First-principles data

| Crystal | Space group | System | Method | Result | expt. |
|---|---|---|---|---|---|
| NiAs-type PtBi | - | - | PET-OMAD-S (machine-learned potential) | lowest q = 0 optical phonon frequency ν_opt (minus sign if imaginary) 63.02 cm-1; directionally averaged linear coefficient of thermal expansion (CTE) at 300 K 10.62 ppm/°C; CTE perpendicular to c at 300 K 19.03 ppm/°C; linear thermal expansion coefficient parallel to the c axis at 300 K -6.214 ppm/°C; heat-capacity-weighted average of the mode Grüneisen parameters at 300 K 1.938; heat capacity at constant pressure (300 K) 49.98 J/(mol K) | - |
| yttrium thallium sulfide YTlS2 | #166 | - | PET-OMAD-S (machine-learned potential) | lowest q = 0 optical phonon frequency ν_opt (minus sign if imaginary) 48.36 cm-1; directionally averaged linear coefficient of thermal expansion (CTE) at 300 K 22.06 ppm/°C; CTE perpendicular to c at 300 K 8.116 ppm/°C; linear thermal expansion coefficient parallel to the c axis at 300 K 49.93 ppm/°C; heat-capacity-weighted average of the mode Grüneisen parameters at 300 K 2.105; heat capacity at constant pressure (300 K) 98.52 J/(mol K) | - |
| titanium tungsten nitride TiWN2 | #187 | - | GGA-PBEsol | lowest q = 0 optical phonon frequency ν_opt (minus sign if imaginary) 227.3 cm-1; directionally averaged linear coefficient of thermal expansion (CTE) at 300 K 4.392 ppm/°C; CTE perpendicular to c at 300 K 4.698 ppm/°C; linear thermal expansion coefficient parallel to the c axis at 300 K 3.781 ppm/°C; heat-capacity-weighted average of the mode Grüneisen parameters at 300 K 1.473; heat capacity at constant pressure (300 K) 72.16 J/(mol K) | - |
| hcp Y | - | at 1 GPa | GGA-PBEsol | lowest q = 0 optical phonon frequency ν_opt (minus sign if imaginary) 89.12 cm-1; directionally averaged linear coefficient of thermal expansion (CTE) at 300 K 6.194 ppm/°C; heat-capacity-weighted average of the mode Grüneisen parameters at 300 K 0.597; heat capacity at constant pressure (300 K) 25.68 J/(mol K); entropy S at T = 298.15 K 44.11 J/(mol K) | Y (P63/mmc) at ambient pressure: linear thermal expansion coefficient 10.1 10⁻⁶/K (polycrystal, 298 to 1273 K, dilatometry), Grüneisen parameter 1 (295 K, from tabulated expansion), standard entropy 44.4 J/(mol K) (298.15 K, evaluated compilation); Y (α, P63/mmc) at ambient pressure: heat capacity 26.53 J/(mol K) (298 K) |
| Ga2PSb | #156 | - | GGA-PBEsol | lowest q = 0 optical phonon frequency ν_opt (minus sign if imaginary) 48.21 cm-1; directionally averaged linear coefficient of thermal expansion (CTE) at 300 K 6.183 ppm/°C; CTE perpendicular to c at 300 K 6.222 ppm/°C; linear thermal expansion coefficient parallel to the c axis at 300 K 6.106 ppm/°C; heat-capacity-weighted average of the mode Grüneisen parameters at 300 K 0.737; heat capacity at constant pressure (300 K) 92.76 J/(mol K) | - |
| 2H-SiC | #186 | at 2 GPa | GGA-PBEsol | lowest q = 0 optical phonon frequency ν_opt (minus sign if imaginary) 253.0 cm-1; directionally averaged linear coefficient of thermal expansion (CTE) at 300 K 2.130 ppm/°C; CTE perpendicular to c at 300 K 2.094 ppm/°C; linear thermal expansion coefficient parallel to the c axis at 300 K 2.201 ppm/°C; heat-capacity-weighted average of the mode Grüneisen parameters at 300 K 0.674; heat capacity at constant pressure (300 K) 27.02 J/(mol K) | SiC (6H, P63mc) at ambient pressure: linear thermal expansion coefficient 4.46 10⁻⁶/K (in the basal plane), linear thermal expansion coefficient 4.7 10⁻⁶/K (along c), heat capacity 27.6 J/(mol K) (300 K); SiC (phase not stated) at ambient pressure: Grüneisen parameter 0.76 (300 K); SiC (α, P63mc) at ambient pressure: linear thermal expansion coefficient 4.5 10⁻⁶/K (ceramic) |
| AlBP2 | #160 | - | GGA-PBEsol | lowest q = 0 optical phonon frequency ν_opt (minus sign if imaginary) 128.4 cm-1; directionally averaged linear coefficient of thermal expansion (CTE) at 300 K 4.006 ppm/°C; CTE perpendicular to c at 300 K 5.113 ppm/°C; linear thermal expansion coefficient parallel to the c axis at 300 K 1.792 ppm/°C; heat-capacity-weighted average of the mode Grüneisen parameters at 300 K 0.654; heat capacity at constant pressure (300 K) 74.76 J/(mol K) | - |
| strontium phosphide SrP | #189 | - | PET-OMAD-S (machine-learned potential) | lowest q = 0 optical phonon frequency ν_opt (minus sign if imaginary) 97.79 cm-1; directionally averaged linear coefficient of thermal expansion (CTE) at 300 K 13.38 ppm/°C; heat-capacity-weighted average of the mode Grüneisen parameters at 300 K 1.330; heat capacity at constant pressure (300 K) 47.52 J/(mol K); entropy S at T = 298.15 K 67.50 J/(mol K) | - |